crystal, space group, case, method, remark, result, experiment
tungstenite (WS2), No. 194, Cr-on-W substitution (Cr_W), r2SCAN+rVV10 with HSE06 band edges, -, zero-phonon energy for hole capture at a centre of charge -1 1.17 eV; structural relaxation energy after a defect of charge -1 captures a hole 0.13 eV; average vibrational quantum for hole capture by a center of charge -1 29 meV; lower bound on the Huang–Rhys factor S for hole capture in charge state -1 4.4; classical barrier for nonradiative hole capture in charge state -1 2.16 eV; luminescence peak if a centre of charge -1 captures a hole radiatively 1.04 eV, -
Y4SiS3, I4/mmm, -, r2SCAN meta-GGA, -, average Bader volume per Y atom 15.5 Å³; average Bader volume per Si atom 32.6 Å³; average Bader volume per S atom 27.7 Å³, -
TlTmSe2, No. 166, valence-band holes, HSE06 hybrid DFT, -, maximum PF/τ at room temperature 2.5 ×10¹⁰ W/(m K² s); maximum PF/τ at 600 K 6.9 ×10¹⁰ W/(m K² s); maximum PF/τ at 900 K 12 ×10¹⁰ W/(m K² s), -
Fm-3m Au(100) on Pnma CaSc2O4(001), -, -, r2SCAN+rVV10 with HSE06 band edges, this method failed a lab check: a barrier's change between two metals on one substrate, n-type Schottky barrier 2.43 eV; p-type Schottky barrier 2.76 eV, -
KRbTl2O2, No. 8, -0.8% biaxial strain in the (010) plane, r2SCAN meta-GGA, -, static dielectric constant 10, -
Sr3NbV2O9, No. 3, -, r2SCAN+U shifted to the HSE06 gap, -, refractive index along the b axis at 589 nm 1.11; refractive index for 589 nm light polarised at an angle of 45° to the a-axis 1.22; RI at 589 nm (45° from the c axis) 1.90, -
InAlAs2(110)–ZrRuSi interface, -, -, r2SCAN meta-GGA, -, interfacial energy 1.00 J m-2, -
BeGeAsP, No. 9, -, r2SCAN meta-GGA, -, shear elastic modulus 64 GPa; Young's modulus of elasticity 154 GPa, -
TiNiIrZn, No. 119, -, PBEsol with spin–orbit coupling, -, ħω_max 39 meV, -
crystalline HfWN2 on amorphous HfO2, -, -, r2SCAN with HSE06 band edges, a learned potential made the glass; doubtful, p-type Schottky barrier 3.48 eV, -
monoclinic ZrO2, P21/c, Ag on Zr's site, r2SCAN with HSE06 band edges, -, (1-/2-) thermodynamic transition level above the valence band edge 2.26 eV; (1-/2-) thermodynamic transition level below the conduction band edge 2.95 eV, -
1T-VS2, P-3m1, -, r2SCAN+rVV10, has imaginary modes; without LO-TO splitting, highest optical phonon frequency at Γ 393 cm⁻¹, "highest zone-centre phonon 390 cm⁻¹ (powder, 5 K, far-infrared absorption in a CsI pellet)"